Laboratory data

AgC2O5N5H4 (Cc, 68 atoms per cell, 298 K, diffraction) | experimental | cell volume 697.3 Å³, or 10.25 Å³ per atom
NpSb (NaCl type, Fm-3m, 8 atoms per cell) | experimental | cell volume 244 Å³, or 30.50 Å³ per atom
ZnH8C3N2O6 (P212121, Z = 4, 120 K, diffraction) | experimental | cell volume 801.7 Å³, or 10.02 Å³ per atom
Lu4CdPd (F-43m, 96 atoms per cell, Guinier powder X-ray diffraction) | experimental | cell volume 2399 Å³, or 24.99 Å³ per atom
Cu15Si4 (I-43d, 76 atoms per cell, diffraction) | experimental | cell volume 911 Å³, or 11.99 Å³ per atom
DyIO (P4/nmm, 6 atoms per cell, neutron powder diffraction at 40 or 80 K) | experimental | cell volume 141.5 Å³, or 23.58 Å³ per atom
LiCrO2 (layered, R-3m, hexagonal axes, Z = 3) | experimental | cell volume 104.2 Å³, or 8.68 Å³ per atom
UB12 (UB12 type, Fm-3m, 52 atoms per cell) | experimental | cell volume 417.2 Å³, or 8.02 Å³ per atom
URhSb (MgAgAs type, F-43m, 12 atoms per cell, powder, X-ray diffraction) | experimental | cell volume 278.6 Å³, or 23.21 Å³ per atom
PrOs4P12 (filled skutterudite, Im-3, 34 atoms per cell) | experimental | cell volume 525.8 Å³, or 15.46 Å³ per atom
BaGaSiH (P3m1, Z = 1, diffraction) | experimental | cell volume 84.45 Å³, or 21.11 Å³ per atom
PuAl2 (MgCu2 type, Fd-3m, 24 atoms per cell, Pu-rich limit) | experimental | cell volume 481.5 Å³, or 20.06 Å³ per atom
GdB2Ru3 (P6/mmm, Z = 1, diffraction) | experimental | cell volume 79.02 Å³, or 13.17 Å³ per atom
SrCu2As2 (ThCr2Si2-type tetragonal, I4/mmm, Z = 2, 300 K, powder XRD) | experimental | cell volume 186.2 Å³, or 18.62 Å³ per atom
Mn3ZnC (perovskite, Pm-3m, Z = 1) | experimental | cell volume 60.24 Å³, or 12.05 Å³ per atom
MgSe (rock salt, Fm-3m, 8 atoms per cell) | experimental | cell volume 163 Å³, or 20.37 Å³ per atom